DFT results

[PET-OMAD-S (machine-learned potential)] Ge₂CdS₂Te [No. 156]: volume = 22 Å³ per atom
[SevenNet-0 (machine-learned potential)] YMn2O6 [P-31m]: elastic constant C44 = 58.84 GPa, Poisson's ratio (Hill average) = 0.315, longitudinal speed of sound in a polycrystal = 6.769 km/s, transverse speed of sound in a polycrystal = 3.522 km/s, elastic Debye temperature = 515.8 K
[r²SCAN] CaRh₂GaGe [No. 107]: formation energy = -0.8 eV per atom
[r²SCAN] WCoP₈ [No. 163]: reflectance (450 nm) = 47 %, reflectance (550 nm) = 48 %, reflectance (633 nm) = 50 %, reflectance (650 nm) = 50 %
[r²SCAN] CaRh4Ga6 [P-6m2]: plasma frequency = 4.08 eV, rms Fermi velocity = 5.72 ×10⁵ m/s, resistivity times mean free path = 18.2 ×10⁻¹⁶ Ω m², lowest plasma frequency = 2.97 eV, highest plasma frequency = 5.69 eV, resistivity times mean free path along best axis = 10.0 ×10⁻¹⁶ Ω m²
[vdW-DF3-opt2] MgS2 [Pa-3], +2% biaxial strain in the (001) plane, other dimensions held: calculated band gap = 2.2 eV
[r²SCAN] Sc2HfInB4 [P-6m2]: formation energy = -0.8 eV per atom
[r2SCAN with HSE06 band edges] Sn(SeO3)2 [P21/c], Sb on Sn's site: emission width at 300 K (hole capture at charge -1) = 0.69 eV
[r2SCAN + spin-orbit coupling] AgCuS [No. 63] (remark: The undoped crystal's own electrons and holes change the coefficient by 10 μV/K or more up to 10¹⁹ per cm³ at 600 K and up to 10²⁰ at 900 K, and the second set's often at heavier doping and lower temperature too. Those values, of which some even have their sign reversed, hang on the gap, and on giving electrons and holes the same relaxation time. r2SCAN usually makes a gap too narrow. HSE06 gives these bands a gap of 1.04 eV): undoped Seebeck coefficient (a, 300 K) = 506 μV/K, undoped Seebeck coefficient (a, 600 K) = 130 μV/K, undoped Seebeck coefficient (a, 900 K) = 22 μV/K
[r²SCAN] Pd₈Al₂Bi [No. 8]: nearest neighbours (Pd–Al) = 2.52 Å, nearest neighbours (Pd–Bi) = 2.68 Å
[r²SCAN] AgBiZnO₄ [No. 74]: colour CIELAB (L*) = 49, colour CIELAB (a*) = 0.00, colour CIELAB (b*) = 15, colour CIELAB (C*) = 15
[r²SCAN] BaCa₂AgF₈ [No. 2]: mean on site force constant (Ag) = 197 N/m, mean on site force constant (Ba) = 152 N/m, mean on site force constant (Ca) = 114 N/m, mean on site force constant (F) = 80 N/m
[r²SCAN] Sc₃Ru [No. 62]: field gradient Vzz (Ru) = 7.50 ×10²¹ V/m², field gradient's asymmetry (Ru) = 0.36, quadrupole coupling size (Ru) = 83.4 MHz, highest NQR line (Ru) = 24.4 MHz
[r²SCAN] La₂NiAgZn [No. 11]: volume = 24 Å³ per atom
[HSEsol] HfAu₅ [No. 65], same cell size and shape as HfRh₅: calculated band gap = 0.0 eV
[r²SCAN] PtTiTe₄ [No. 10]: volume = 29 Å³ per atom
[rVV10] C₃H₆WN₂O₆ [No. 11]: volume = 11 Å³ per atom
[r2SCAN, harmonic] Li₁₀BaMg₂ [No. 69]: lowest optical phonon at Γ (negative if imaginary) by r2SCAN = 68 cm⁻¹, highest phonon at Γ without the LO shift by r2SCAN = 354 cm⁻¹, lowest phonon among the waves that double the cell (negative if imaginary) by r2SCAN = 27 cm⁻¹, most imaginary phonon (negative, or 0 if there is none) by r2SCAN = 0 cm⁻¹, top of the phonon spectrum by r2SCAN = 356 cm⁻¹, mean phonon frequency by r2SCAN = 193 cm⁻¹
[r2SCAN+rVV10 with HSE06 band edges] Fm-3m Cu(111) on Cc Cu2GeSe3(010) (remark: this method failed a lab check: a barrier's change between two metals on one substrate): electron barrier = -0.0592 eV, hole barrier = 0.542 eV
[r²SCAN] Y₅RhIn₄ [No. 123]: plasma frequency = 3.44 eV, rms Fermi velocity = 4.87 ×10⁵ m/s, resistivity times mean free path = 22.4 ×10⁻¹⁶ Ω m², lowest plasma frequency = 2.00 eV, highest plasma frequency = 3.97 eV, resistivity times mean free path along best axis = 17.3 ×10⁻¹⁶ Ω m²
[r²SCAN] Y₂RhAuGa₄ [No. 38]: electrons per atom (filled shells, Y 4d) = 2.1, band centre from the Fermi level (filled shells, Y 4d) = -2.57 eV, electrons per atom (filled shells, Rh 4d) = 8.4, band centre from the Fermi level (filled shells, Rh 4d) = -2.35 eV, electrons per atom (filled shells, Au 5d) = 9.4, band centre from the Fermi level (filled shells, Au 5d) = -5.54 eV
[r2SCAN+rVV10] Rb₂CrNpS₄ [No. 10]: formation energy = -1.5 eV per atom
[r²SCAN] KBaScMoO₆ [No. 186]: calculated band gap = 2.4 eV
[HSE] Ta2O5 [C2/m], at 3 GPa: calculated smallest direct gap = 3.544 eV, median energy of the optical transitions = 9.228 eV [experimental value: Ta2O5 (Amm2) at ambient pressure: band gap = 4.0 eV (powder, diffuse reflectance)]
[r2SCAN with HSE06 band edges] BaZn₂(PO₄)₂ [No. 14], Dy atom occupying a Ba lattice site: unpaired electrons outside 4f shells (charge +1) = 0.00, unpaired electrons outside 4f shells (charge 0) = 1, unpaired electrons outside 4f shells (charge -1) = 0.00
[r2SCAN+rVV10] Pd₅In₂ [No. 66]: volume = 16 Å³ per atom
[BLYP] CuSiO₃·H₂O [No. 148]: lattice constant a = 14.909 Å, lattice constant c = 7.924 Å [experimental value: a = 14.69, c = 7.85 Å]
[r2SCAN + spin-orbit coupling] YBi₂O₄Br [No. 123], hole transport: highest power factor over relaxation time (300 K) = 14 ×10¹⁰ W/(m K² s), highest power factor over relaxation time (600 K) = 38 ×10¹⁰ W/(m K² s), highest power factor over relaxation time (900 K) = 56 ×10¹⁰ W/(m K² s)
[r2SCAN+U] KFeMo₂O₈ [No. 164]: energy above hull = 0.0 meV/atom, density = 3.48 g/cm³ [experimental value: KFeMo2O8 (P-3c1): density = 3.48 g/cm³ (X-ray density)]
[r²SCAN] Y2NiPdGa4 [Amm2]: resistivity times mean free path along worst axis = 23.2 ×10⁻¹⁶ Ω m²
[r2SCAN+rVV10] KTbZnTe₃(010) slab [No. 63]: surface energy = 0.3 J/m²
[r2SCAN+rVV10] schuetteite (Hg₃O₂(SO₄)) [No. 152]: energy above hull = 0.0 meV/atom, cohesive energy = 3.17 eV/atom, density = 8.42 g/cm³, formation energy with spin-orbit coupling = -0.922 eV/atom [experimental value: density = 8.43 g/cm³ (trigonal, calculated from X-ray cell), formation enthalpy = -932.4 kJ/mol, or -0.9664 eV/atom (schuetteite, 298.15 K)]